First-principles data

crystal, symmetry, theory, result, measured
Li2CaMg3, "P6/mmm, #191", r²SCAN, ω_max(Γ) without LO-TO splitting 376 cm⁻¹; lowest optical phonon frequency 65 cm⁻¹; vibrational frequency of calcium moving in phase with its own copies 108 cm⁻¹, -
K3ReH6, "Fm-3m, #225", r²SCAN, ω_max(Γ) without LO-TO splitting 1917 cm⁻¹; lowest optical phonon frequency -18 cm⁻¹, -
La2Ni2I, "P6_3/mmc, #194", PBEsol, ω_max(Γ) without LO-TO splitting 236 cm⁻¹, -
MoAlSi, "Fdd2, #43", r²SCAN, ω_max(Γ) without LO-TO splitting 446 cm⁻¹; lowest optical phonon frequency 148 cm⁻¹; root-mean-square vibrational frequency 282 cm⁻¹, -
Si2N2ICl, "Pc, #7", r2SCAN+rVV10, ω_max(Γ) without LO-TO splitting 989 cm⁻¹; position of the strongest Raman peak between 120 and 400 cm⁻¹ 155 cm⁻¹; Raman scattering efficiency of the strongest peak in the 120–400 cm⁻¹ range 309.1 10⁻⁹ per cm and steradian; Raman efficiency summed over all non-longitudinal modes between 120 and 400 cm⁻¹ 568.8 10⁻⁹ per cm and steradian; peak area of the strongest Raman mode in the 120–400 cm⁻¹ region normalized to the area of the entire spectrum 30 %, -
CaWO4, I41/a, r2SCAN+rVV10, ω_max(Γ) without LO-TO splitting 927 cm⁻¹; position of the strongest Raman peak between 120 and 400 cm⁻¹ 336 cm⁻¹; Raman scattering efficiency of the strongest peak in the 120–400 cm⁻¹ range 138.4 10⁻⁹ per cm and steradian; Raman efficiency summed over all non-longitudinal modes between 120 and 400 cm⁻¹ 358.7 10⁻⁹ per cm and steradian; peak area of the strongest Raman mode in the 120–400 cm⁻¹ region normalized to the area of the entire spectrum 15 %, "highest zone-centre phonon 912 cm⁻¹ (scheelite, single crystal, Raman, Ag mode)"
Ti2B2N, R-3m, r²SCAN, ω_max(Γ) without LO-TO splitting 931 cm⁻¹; lowest optical phonon frequency 153 cm⁻¹; root-mean-square vibrational frequency 512 cm⁻¹, -
Cs2MgSnBr6, Fm-3m, r²SCAN, ω_max(Γ) without LO-TO splitting 209 cm⁻¹; wavenumber of the most intense Raman band 77 cm⁻¹; dS/dΩ of the strongest Raman line with ω > 50 cm⁻¹ 1104.4 10⁻⁹ per cm and steradian; Raman efficiency summed over all non-longitudinal modes above 50 cm⁻¹ 1279.7 10⁻⁹ per cm and steradian; area of the most intense Raman band as a percentage of the total spectral area 86 %, -
Sc3IrC4, "Immm, #71", r²SCAN, ω_max(Γ) without LO-TO splitting 1089 cm⁻¹; lowest optical phonon frequency 177 cm⁻¹; root-mean-square vibrational frequency 470 cm⁻¹, -
ramsdellite TiO2, "Pnma, #62", r2SCAN+rVV10, ω_max(Γ) without LO-TO splitting 875 cm⁻¹; position of the strongest Raman peak between 120 and 400 cm⁻¹ 261 cm⁻¹; Raman scattering efficiency of the strongest peak in the 120–400 cm⁻¹ range 1444.0 10⁻⁹ per cm and steradian; Raman efficiency summed over all non-longitudinal modes between 120 and 400 cm⁻¹ 4205.0 10⁻⁹ per cm and steradian; peak area of the strongest Raman mode in the 120–400 cm⁻¹ region normalized to the area of the entire spectrum 25 %, "TiO2 (rutile, P42/mnm): highest zone-centre phonon 826 cm⁻¹ (B2g, highest Raman-active mode)"
Li4Ba, "I4/mmm, #139", r²SCAN, ω_max(Γ) without LO-TO splitting 297 cm⁻¹; lowest optical phonon frequency 67 cm⁻¹; vibrational frequency of barium moving in phase with its own copies 59 cm⁻¹, -
Cs3ScI6, "Fm-3m, #225", r2SCAN+rVV10, ω_max(Γ) without LO-TO splitting 216 cm⁻¹, -
NbOCl3·H2O, "P2_1/m, #11", r²SCAN, ω_max(Γ) without LO-TO splitting 3634 cm⁻¹; Raman scattering efficiency of the strongest peak in the 700–1400 cm⁻¹ range 0.0 10⁻⁹ per cm and steradian; Raman efficiency summed over all non-longitudinal modes between 700 and 1400 cm⁻¹ 0.0 10⁻⁹ per cm and steradian, -
KLi3P, "P-3m1, #164", r²SCAN, ω_max(Γ) without LO-TO splitting 476 cm⁻¹; lowest optical phonon frequency 35 cm⁻¹; vibrational frequency of potassium moving in phase with its own copies 44 cm⁻¹, -
Li2VP2, "P-3m1, #164", r²SCAN, ω_max(Γ) without LO-TO splitting 459 cm⁻¹; lowest optical phonon frequency 160 cm⁻¹; root-mean-square vibrational frequency 305 cm⁻¹, -
LiN, "Immm, #71", r²SCAN, ω_max(Γ) without LO-TO splitting 1538 cm⁻¹; lowest optical phonon frequency 185 cm⁻¹; root-mean-square vibrational frequency 557 cm⁻¹, -
Tl2SnF6, "Fm-3m, #225", r²SCAN, ω_max(Γ) without LO-TO splitting 560 cm⁻¹, -
Hg2SnF6, "P-1, #2", r2SCAN+rVV10, ω_max(Γ) without LO-TO splitting 570 cm⁻¹; position of the strongest Raman peak between 120 and 400 cm⁻¹ 194 cm⁻¹; Raman scattering efficiency of the strongest peak in the 120–400 cm⁻¹ range 203.1 10⁻⁹ per cm and steradian; Raman efficiency summed over all non-longitudinal modes between 120 and 400 cm⁻¹ 512.1 10⁻⁹ per cm and steradian; peak area of the strongest Raman mode in the 120–400 cm⁻¹ region normalized to the area of the entire spectrum 20 %, -
TiMoB4, "Pmmm, #47", r²SCAN, ω_max(Γ) without LO-TO splitting 888 cm⁻¹; lowest optical phonon frequency 221 cm⁻¹; root-mean-square vibrational frequency 539 cm⁻¹, -
delafossite CuInO2, "R-3m, #166", r²SCAN, ω_max(Γ) without LO-TO splitting 671 cm⁻¹; wavenumber of the most intense Raman band 671 cm⁻¹; dS/dΩ of the strongest Raman line with ω > 50 cm⁻¹ 87.8 10⁻⁹ per cm and steradian; Raman efficiency summed over all non-longitudinal modes above 50 cm⁻¹ 104.6 10⁻⁹ per cm and steradian; contribution of the strongest Raman mode to the total peak area above 50 cm⁻¹ (without longitudinal optical modes) 84 %, "highest zone-centre phonon 678 cm⁻¹ (3-layer polytype, powder, Raman)"
Mg2Si, "Fm-3m, #225", r²SCAN, ω_max(Γ) without LO-TO splitting 283 cm⁻¹; strongest IR peak wavenumber 283 cm⁻¹; strongest IR peak intensity normalized to the sum of all IR intensities 100 %; maximum IR mode intensity 2128 km/mol per formula unit; total integrated infrared absorption intensity per unit volume 33.39 km/mol per Å³, "highest zone-centre phonon 266.9 cm⁻¹ (300 K, infrared-active TO mode)"
ZrB6, "Pm-3m, #221", r²SCAN, ω_max(Γ) without LO-TO splitting 1385 cm⁻¹; lowest optical phonon frequency -117 cm⁻¹, -
LiFe2P2, "I4/mmm, #139", r²SCAN, ω_max(Γ) without LO-TO splitting 411 cm⁻¹; lowest optical phonon frequency 239 cm⁻¹; root-mean-square vibrational frequency 300 cm⁻¹, -
RbGeCl3, P21/m, r2SCAN+rVV10, ω_max(Γ) without LO-TO splitting 327 cm⁻¹; position of the strongest Raman peak between 120 and 400 cm⁻¹ 251 cm⁻¹; Raman scattering efficiency of the strongest peak in the 120–400 cm⁻¹ range 399.8 10⁻⁹ per cm and steradian; Raman efficiency summed over all non-longitudinal modes between 120 and 400 cm⁻¹ 814.0 10⁻⁹ per cm and steradian; peak area of the strongest Raman mode in the 120–400 cm⁻¹ region normalized to the area of the entire spectrum 45 %, -
LiNbAl2, "I4/mmm, #139", r²SCAN, ω_max(Γ) without LO-TO splitting 434 cm⁻¹; lowest optical phonon frequency 207 cm⁻¹; root-mean-square vibrational frequency 271 cm⁻¹, -
AlPS4, "P-42c, #112", r2SCAN+rVV10, ω_max(Γ) without LO-TO splitting 597 cm⁻¹; position of the strongest Raman peak between 120 and 400 cm⁻¹ 145 cm⁻¹; Raman scattering efficiency of the strongest peak in the 120–400 cm⁻¹ range 502.4 10⁻⁹ per cm and steradian; Raman efficiency summed over all non-longitudinal modes between 120 and 400 cm⁻¹ 1226.0 10⁻⁹ per cm and steradian; peak area of the strongest Raman mode in the 120–400 cm⁻¹ region normalized to the area of the entire spectrum 21 %, -
TaSbO4, C2/c, r²SCAN, ω_max(Γ) without LO-TO splitting 938 cm⁻¹; position of the strongest Raman peak between 120 and 400 cm⁻¹ 196 cm⁻¹; Raman scattering efficiency of the strongest peak in the 120–400 cm⁻¹ range 476.5 10⁻⁹ per cm and steradian; Raman efficiency summed over all non-longitudinal modes between 120 and 400 cm⁻¹ 937.8 10⁻⁹ per cm and steradian; peak area of the strongest Raman mode in the 120–400 cm⁻¹ region normalized to the area of the entire spectrum 17 %, -
Li4BaAl, "Cmcm, #63", r²SCAN, ω_max(Γ) without LO-TO splitting 332 cm⁻¹; lowest optical phonon frequency 52 cm⁻¹; vibrational frequency of barium moving in phase with its own copies 65 cm⁻¹, -
Ca4BiAsI2, "R-3m, #166", PBEsol, ω_max(Γ) without LO-TO splitting 217 cm⁻¹, -
CsMgI3, "P6_3/mmc, #194", r2SCAN+rVV10, ω_max(Γ) without LO-TO splitting 276 cm⁻¹; Raman scattering efficiency of the strongest peak in the 120–400 cm⁻¹ range 0.0 10⁻⁹ per cm and steradian; Raman efficiency summed over all non-longitudinal modes between 120 and 400 cm⁻¹ 0.0 10⁻⁹ per cm and steradian, -
LaNi2H6, "P6/mmm, #191", r²SCAN, ω_max(Γ) without LO-TO splitting 1471 cm⁻¹; lowest optical phonon frequency 130 cm⁻¹; vibrational frequency of hydrogen moving in phase with its own copies 1157 cm⁻¹, -
MoO2F2, "Fmm2, #42", r2SCAN+rVV10, ω_max(Γ) without LO-TO splitting 902 cm⁻¹; position of the strongest Raman peak between 120 and 400 cm⁻¹ 351 cm⁻¹; Raman scattering efficiency of the strongest peak in the 120–400 cm⁻¹ range 138.3 10⁻⁹ per cm and steradian; Raman efficiency summed over all non-longitudinal modes between 120 and 400 cm⁻¹ 446.2 10⁻⁹ per cm and steradian; peak area of the strongest Raman mode in the 120–400 cm⁻¹ region normalized to the area of the entire spectrum 10 %, -